a learned potential, harmonic, at constant volume, without any electrons' part, on a structure that the potential relaxed and DFT didn't run on Ti6ZrAlGdBa7O24 [R3m, No. 160], element: Gd finished: MLIP harmonic CV(298 K) = 792 J/(mol K)
PBEsol+DMFT run on fluorite-type FeSi2, shear strain of +4.5% between the [110] and [001] directions finished: γ = 9.225 mJ/(mol K²)
DFT (PBEsol) run on Zr2CO [R-3m] finished: entropy S at T = 298.15 K = 79.68 J/(mol K)
r2SCAN+U run on MnBaO3 [P6_3cm, No. 185] finished: phonon entropy Sph(50 K) = 12.0 J/(mol K), phonon entropy Sph(100 K) = 33.0 J/(mol K), phonon entropy Sph(200 K) = 73.5 J/(mol K), phonon entropy Sph(298 K) = 108.0 J/(mol K), phonon entropy Sph(600 K) = 183.5 J/(mol K), phonon entropy Sph(1000 K) = 244.5 J/(mol K)
r2SCAN meta-GGA run on Au2Mg2Sc [Pmmn, No. 59] finished: energy above hull (E_hull) = 84 meV atom⁻¹, energy of cohesion = 3.44 eV per atom, density of states at the Fermi level = 0.76 per eV per atom, unrenormalized Sommerfeld coefficient γ0 = 8.90 mJ/(mol K²), mass density = 7.77 g/cm3, E_form (SOC) = -0.612 eV per atom
PBEsol+DMFT run on ZnRh3CaSr [R3m, No. 160] finished: γ = 9.042 mJ/(mol K²)
r2SCAN meta-GGA run on FeWP [Pnma, No. 62] finished: energy above hull (E_hull) = 24 meV atom⁻¹, energy of cohesion = 5.62 eV per atom, density of states at the Fermi level = 0.43 per eV per atom, unrenormalized Sommerfeld coefficient γ0 = 3.06 mJ/(mol K²), mass density = 12.6 g/cm3, E_form (SOC) = -0.266 eV per atom
PBEsol+DMFT run on LiSrCuCl6 [P312] finished: γ = 62.757 mJ/(mol K²)
r2SCAN, harmonic, at constant volume run on Ga5Sc3O12 [Ia-3d, No. 230] finished: harmonic phonon specific heat Cph at 298 K using the r2SCAN functional = 374 J/(mol K)
r2SCAN, quasi-harmonic to first order, at constant pressure, with the electrons' part, if any run on LiN3 [C2/m, No. 12] finished: r2SCAN-calculated heat capacity Cp at 300 K = 74.0 J/(mol K)
r2SCAN meta-GGA run on GaIr3Ca2Ge4 [P-4m2, No. 115] finished: energy above hull (E_hull) = 110 meV atom⁻¹, energy of cohesion = 4.94 eV per atom, density of states at the Fermi level = 0.52 per eV per atom, unrenormalized Sommerfeld coefficient γ0 = 12.2 mJ/(mol K²), mass density = 9.22 g/cm3, E_form (SOC) = -0.545 eV per atom
r2SCAN meta-GGA run on IrBaSi [Cmce, No. 64] finished: energy above hull (E_hull) = 0.0 meV atom⁻¹, energy of cohesion = 5.45 eV per atom, density of states at the Fermi level = 0.36 per eV per atom, unrenormalized Sommerfeld coefficient γ0 = 2.52 mJ/(mol K²), mass density = 7.51 g/cm3, E_form (SOC) = -0.831 eV per atom
PBEsol+DMFT run on InPdZrMg [F-43m, No. 216] finished: γ = 4.424 mJ/(mol K²)
r2SCAN meta-GGA run on CoPd6Ag [P4/mmm] finished: energy above hull (E_hull) = 25 meV atom⁻¹, energy of cohesion = 4.03 eV per atom, density of states at the Fermi level = 1.03 per eV per atom, unrenormalized Sommerfeld coefficient γ0 = 19.36 mJ/(mol K²), mass density = 11.23 g/cm3
r2SCAN meta-GGA run on PtGe [C2/m, No. 12] finished: energy above hull (E_hull) = 100 meV atom⁻¹, energy of cohesion = 5.15 eV per atom, density of states at the Fermi level = 0.31 per eV per atom, unrenormalized Sommerfeld coefficient γ0 = 1.48 mJ/(mol K²), mass density = 13.1 g/cm3, E_form (SOC) = -0.339 eV per atom; vs measured: PtGe (Pnma): Sommerfeld coefficient = 1.39 mJ/(mol K²) (below 6 K, from the heat capacity, on a polycrystal), formation enthalpy = -91 kJ/mol (by direct synthesis calorimetry)
PBEsol+DMFT run on FeYB [P4/nmm, No. 129], +2% biaxial strain parallel to (001) finished: γ = 10.074 mJ/(mol K²)